r2SCAN meta-GGA run on NbVMo6 in P4/mmm finished: volume = 15.6 Å³ per atom
DFT (PBEsol) run on YCuAu₄ in R3m, rhombohedral finished: volume = 17.7 Å³ per atom
r²SCAN+rVV10 run on Bi₃Te₄ in Cmmm, orthorhombic finished: volume = 35.7 Å³ per atom
GFN1-xTB (tight binding) run on ordered In₀.₇₅Ga₀.₂₅N in R-3m, rhombohedral, under 7.5 GPa pressure finished: volume = 12.7 Å³ per atom
PBE0 run on CsCuZrS₃ in Cmcm, orthorhombic finished: volume = 24.1 Å³ per atom
PET-OMat-S (machine-learned potential) run on AsSbSTe₂ in Cm, monoclinic (remark: doubtful: it relaxed to a cell whose proportions differ from the given one's by over 8%) finished: volume = 29.9 Å³ per atom
r2SCAN meta-GGA run on Li₃Cd₂SbO₆ in Fddd, orthorhombic finished: volume = 10.9 Å³ per atom
HISS run on Y₂RePt₃Si₄ in P-4m2, tetragonal, (001) plane strained biaxially by +1.5% finished: volume = 17.1 Å³ per atom
r²SCAN+rVV10 run on NpF₅ in I4/m, tetragonal finished: volume = 14.9 Å³ per atom
r2SCAN meta-GGA run on TiCoIrAl in F-43m, cubic finished: volume = 13.4 Å³ per atom
r²SCAN+rVV10 run on C₄H₁₂N₂O₁₀Se₂V₂ in P2₁/c, monoclinic finished: volume = 9.2 Å³ per atom [observed: volume 9.34 Å³/atom (100 K, diffraction)]
PET-OMAD-S (machine-learned potential) run on CaCdC₄N₄S₄ in C2, monoclinic finished: volume = 19.2 Å³ per atom
r²SCAN+rVV10 run on Mg4In5Ga in P-1 finished: volume = 22.2 Å³ per atom
r²SCAN+U run on Ca2CrWO6 in P-1 finished: volume = 11.4 Å³ per atom
r²SCAN+rVV10 run on 1T-HfS₂ in P-3m1, trigonal finished: volume = 22.4 Å³ per atom
DFT (PBEsol) run on Ca₂Cu₂ZnO₂S₂ in I4/mmm, tetragonal, (100) plane strained biaxially by -1.5% finished: volume = 13.9 Å³ per atom